Simulation summary

Within r2SCAN+SOC, TiVMn2 [P4/mmm, #123] is found to have a μ₀M_spin of 0.24 T.

CrNiP [Pnma, #62] was studied in r2SCAN+SOC, where its μ₀M_spin equals 0.99 T. Experimentally, it has a net moment of 0.272 μB/atom (with 9.7% by weight of a second CrNiP phase, at 4.2 K, from an Arrott plot of magnetisation, on a polycrystal).

Ni14GaSi [P4/mmm, #123] was studied in r2SCAN+SOC, where its μ₀M_spin equals 0.56 T.

Within r2SCAN+SOC, EuMg(CO3)2 [R-3, #148] is found to have a μ₀M_spin of 0.71 T.

MnTaS4 [P2/m] was studied in r2SCAN+SOC, where its μ₀M_spin equals 0.38 T.

tetragonal MnFeAs [P4/nmm] was studied in r2SCAN+SOC, where its μ₀M_spin equals 0.74 T.

Within r2SCAN+SOC, NbMnGe [P4/nmm, #129] is found to have a μ₀M_spin of 0.62 T.

TiVCrFe [P4mm, #99] was studied in r2SCAN+SOC, where its μ₀M_spin equals 0.27 T.

NiCrTe3 [R-3, #148] was studied in r2SCAN+SOC, where its μ₀M_spin equals 0.40 T.

Within r2SCAN+SOC, CrFe5Rh6 [Immm, #71] is found to have a μ₀M_spin of 1.33 T.

K2VBr2F4 [Fmmm, #69] was studied in r2SCAN+SOC, where its μ₀M_spin equals 0.06 T.

VRuPt2 [P4/mmm, #123] was studied in r2SCAN+SOC, where its μ₀M_spin equals 0.09 T.